DFT results

We ran DFT-PBE on HfMo5Si4 (Amm2, #38) and found that its net magnetic moment μ is 0.0 Bohr magnetons per atom.
When NiCuAl (P-3m1, #164) is calculated with DFT (r2SCAN), the modulus of rigidity is 54 GPa and the Young's modulus is 146 GPa.
We ran EAM (force field) on ruthenium metal (at 6 GPa) and found that its average volume per atom is 13 Å³ per atom. As measured, Ru (P63/mmc) at ambient pressure has a volume of 13.55 Å³/atom (diffraction).
When B2 ScPt (Pm-3m) (no spin) is calculated with DFT (r2SCAN), the ρ_calc is 11.25 g/cm^3, the cohesive energy of the solid is 6.16 eV atom⁻¹ and the DOS at EF is 0.54 per eV per atom.
When β-HgS (F-43m) is calculated with PBE+D3 (remark: doubtful: it includes the strain energy of another functional's geometry), the enthalpy of formation is -0.2 eV atom⁻¹. Experiment gives HgS (F-43m) a formation enthalpy of -53.6 kJ/mol (metacinnabar, 298.15 K).
When CeCoSi3 (I4mm, #107) is calculated with DFT (r2SCAN), the enthalpy of formation is -0.6 eV atom⁻¹.
We ran DFT-PBE on TiTaNbC3 (P-3m1, #164) (P-3m1 order with 33% unlike pairs) and found that its D(E) averaged from about 0.4 eV below to about 0.4 eV above EF is 0.312 states/eV per atom.
When GeSi6C (Pm, #6) (+2% biaxial strain in the (010) plane) is calculated with PET-OMat-S (machine-learned potential), the average volume per atom is 18 Å³ per atom.
We ran DFT-PBE on Lu2CuSi3 (Fmmm, #69) and found that its net magnetic moment μ is 0.0 Bohr magnetons per atom.
We ran DFT (r2SCAN) on WIr2B3 (P-6m2, #187) (no spin) and found that its calculated band gap is 0.0 eV.
We ran DFT-PBE on NaLa2Ni2N3 (I4/mmm, #139) and found that its ρ_calc is 5.77 g/cm^3, its ΔE vs. competing phases is -6 meV atom⁻¹, its cohesive energy of the solid is 5.05 eV atom⁻¹ and its DOS at EF is 0.45 per eV per atom.
We ran r²SCAN with spin-orbit coupling on cubic boron arsenide and found that its energy separation between the valence-band maximum and the split-off band in r2SCAN is 0.213 eV, its spin splitting at the top of the valence band with the r2SCAN meta-GGA is 0.000 meV, its r2SCAN spin splitting at the conduction band minimum is 0.000 meV and its r2SCAN VBM valley splitting is 0.000 meV.